(102)-oriented ordered K0.25Li0.75InTe2 surface (No. 81) by r2SCAN+rVV10 => surface energy per unit area 0.36 J/m2
GaSO4F (No. 15), holes by HSE06 with spin–orbit coupling => absolute Seebeck coefficient S(T = 600 K) at doping level N = 1e+18 cm⁻³ 729 μV K⁻¹, absolute Seebeck coefficient S(T = 600 K) at doping level N = 1e+19 cm⁻³ 531 μV K⁻¹, absolute Seebeck coefficient S(T = 600 K) at doping level N = 1e+20 cm⁻³ 335 μV K⁻¹, absolute Seebeck coefficient S(T = 600 K) at doping level N = 1e+21 cm⁻³ 160 μV K⁻¹
Fe8HfY3 (No. 160) by r2SCAN (remark: metallic, and in good metals electrons carry most of the heat) => Pugh's ductility index (B/G) 2.29, speed of sound (longitudinal) 4.82 km/s, sound velocity v_T (shear mode) 2.53 km/s, Debye-averaged speed of sound 2.83 km/s, Θ_D 334 K, minimum lattice thermal conductivity κ_min 0.87 W m-1 K-1
PdCa2O4 (No. 55), calculated at 600 K by r2SCAN => median speed of heat-carrying phonons along the lowest-κ direction 2.3 km/s, median lifetime of the phonons responsible for heat conduction along the hardest heat-flow direction 2.8 ps
post-perovskite calcium iridate by PBEsol => average volume per atom 11.1 Å3/atom; vs experimental value: volume = 11.30 Å³/atom (100 K, diffraction)
Sc4Bi2SbAs (P2/m) by r2SCAN+rVV10 => 5s-projected electron count per Sb site in the occupied bands 1.6, normalized first moment of the occupied Sb 5s projected density of states about E_F -9.61 eV, 5p-projected electron count per Sb site in the occupied bands 4.0, normalized first moment of the occupied Sb 5p projected density of states about E_F -2.75 eV, 4s-projected electron count per As site in the occupied bands 1.6, normalized first moment of the occupied As 4s projected density of states about E_F -10.98 eV
Ca2BiO2(AsO4) (Cmc21), interstitial H by r2SCAN with HSE06 band edges => E(+1/-1) - E_VBM 2.95 eV, E_CBM - E(+1/-1) 1.58 eV
Bi3Te2Se (P-3m1) by r2SCAN+rVV10 => bare plasma frequency ω_pl 0.54 eV, Fermi velocity v_F (rms) 3.07 ×10⁵ m/s, electrical resistivity times electron MFP 592 ×10⁻¹⁶ Ω m², smallest intraband plasma frequency 0.32 eV, maximum plasma frequency 0.62 eV, ρλ along the most favorable axis 454 ×10⁻¹⁶ Ω m²
ordered In1.75Ga0.25O3 (No. 15), neutral indium vacancy (VIn), lattice site 4e, (x, y, z) = (0, 0.22, 0.25), at the In-rich chemical potential by r2SCAN => formation enthalpy 8.33 eV
ordered Sr0.5Ca0.5HfO3 (No. 26) by r2SCAN => a-axis hole effective mass 2.6 m_e, effective mass of holes in the c direction 3.5 m_e, effective mass of holes in the b direction 5.6 m_e
SnZnSr2Se5 (No. 36) by r2SCAN+rVV10 => E_form -1.36 eV per atom
PdTiTe4 (No. 164), with the lattice vectors of PtPdTe4 by OFR2 => spin polarization around the Fermi energy 60.46 %, largest local magnetic moment (spin contribution) 0.417 μ_B
HoPtF7 (P21/c) by r2SCAN => nearest-neighbour bond length d(Pt–F) 1.93 Å, nearest-neighbour bond length d(Ho–F) 2.15 Å
silver lanthanum tungstate (LaAgW2O8) (No. 12) by r2SCAN => electron effective mass for density of states calculations 3.3 m_e, effective DOS N_c (T = 300 K) 1.5e+20 per cm³, splitting between the lowest and second-lowest conduction bands 0.31 eV, m_h* 4.2 m_e, DOS effective mass m*_DOS (holes) 8.1 m_e, effective valence band density of states (300 K) 5.8e+20 per cm³
Co2Fe (C2/c), -1.2% uniaxial strain along [010] by r2SCAN => density of states within about 0.2 eV of the Fermi energy 0.871 states/eV per atom, spin polarization around the Fermi energy -72.45 %, largest local magnetic moment (spin contribution) 2.792 μ_B
Mg3Ni5O8 (R-3m), at 300 K by r2SCAN+U => frequency ω at which the normalized cumulative κ_L of 100 nm grains reaches 50% 134 cm-1, frequency ω at which the normalized cumulative κ_L of 100 nm grains reaches 90% 322 cm-1
Cu3CoTi4 (No. 107), (001) biaxial strain, ε = +1.6% by PBEsol => average volume per atom 13.7 Å3/atom
PtSr4 (No. 64) by r2SCAN+rVV10 => imaginary part of the interband dielectric function at 0.5 eV 59, imaginary part of the interband dielectric function at 0.75 eV 44, imaginary part of the interband dielectric function at 1 eV 29, imaginary part of the interband dielectric function at 1.25 eV 20, imaginary part of the interband dielectric function at 1.5 eV 14, imaginary part of the interband dielectric function at 2 eV 6.9
PtTa5 (No. 65) by MACE-MPA-0 (machine-learned potential) => bulk modulus K 224 GPa
BiTlLi2Cl6 (No. 148), neutral thallium self-interstitial (Tl_i), 30-atom simulation cell, with respect to the elemental phases by r2SCAN => formation enthalpy 0.71 eV
Pd2RhSn (I-4m2) by r2SCAN => imaginary part of the interband dielectric function at 0.5 eV 52, imaginary part of the interband dielectric function at 0.75 eV 39, imaginary part of the interband dielectric function at 1 eV 27, imaginary part of the interband dielectric function at 1.25 eV 27, imaginary part of the interband dielectric function at 1.5 eV 23, imaginary part of the interband dielectric function at 2 eV 20
Al2SiS (No. 122) by r2SCAN (remark: without LO-TO splitting) => maximum zone-center phonon frequency (no LO-TO splitting) 478 cm-1
Ni9FeTi2 (No. 123) by r2SCAN => E_form -0.33 eV per atom
silver aluminum sulfide (AgAlS2) (No. 166), copper substitutional on silver (CuAg), doped with 7.69% copper by HSE06 => calculated largest eigenvalue gap in the neighborhood of the Fermi level 2.677 eV, calculated energy gap between occupied and unoccupied states 2.677 eV; vs experimental value: undoped AgAlS2 (I-42d): band gap = 3.13 eV (single crystal, room-temperature gap)
UTm6O12 (No. 148), carbon substitutional on oxygen (CO), at (0.03, 0.2, 0.89), Wyckoff 18f, defect E_form minimized over allowed chemical potentials by r2SCAN with HSE06 band edges (remark: further charges may be stable) => E_f(q = +4, E_F = E_VBM) -4.13 eV, E_f(q = +3, E_F = E_VBM) -2.33 eV, E_f(q = +1, E_F = E_VBM) 2.67 eV
Bi2AlNa3 (No. 72) by r2SCAN+rVV10 => E_form -0.37 eV per atom
Al2Mg2Sr (No. 139) by r2SCAN => spectral width of the hyperbolic regime 0.00 eV, mean imaginary part of the interband dielectric function from 800 to 2500 nm 19
ScAsSe (No. 62) by r2SCAN => formation energy relative to the convex hull 87 meV/atom, energy of cohesion 4.50 eV per atom, ρ 5.56 g cm⁻³
Li6Te2S (I4/mmm) by r2SCAN => mean atoms-in-molecules (AIM) basin volume for Li 3.9 Å³, mean atoms-in-molecules (AIM) basin volume for Te 57.2 Å³, mean atoms-in-molecules (AIM) basin volume for S 45.0 Å³
Al2FeMn (No. 139) by r2SCAN => r²SCAN-calculated μ_0M_s 0.00 T
Al2Au3Pd3 (No. 189) by r2SCAN => Pd-4d N(E_F) per eV per Pd atom 0.31, Au-5d N(E_F) per eV per Au atom 0.11, Al-3p N(E_F) per eV per Al atom 0.53
PaInLiCl6 (No. 163) by r2SCAN+rVV10 => spin splitting between the valence band edges 1.31 eV, CBM offset between the two spin channels 0.34 eV